Simulation summary

revTPSS predicts that YMnO3 (space group P63cm) has an a-axis length of 6.115 Å and a cell parameter along the c axis of 11.486 Å. Experimentally, it has a = 6.14, c = 11.393 Å (hexagonal, diffraction).
DFT (r2SCAN) gives monoclinic Zr3GaS3 (space group P21/m, monoclinic) a calculated Eg of 0.00 eV.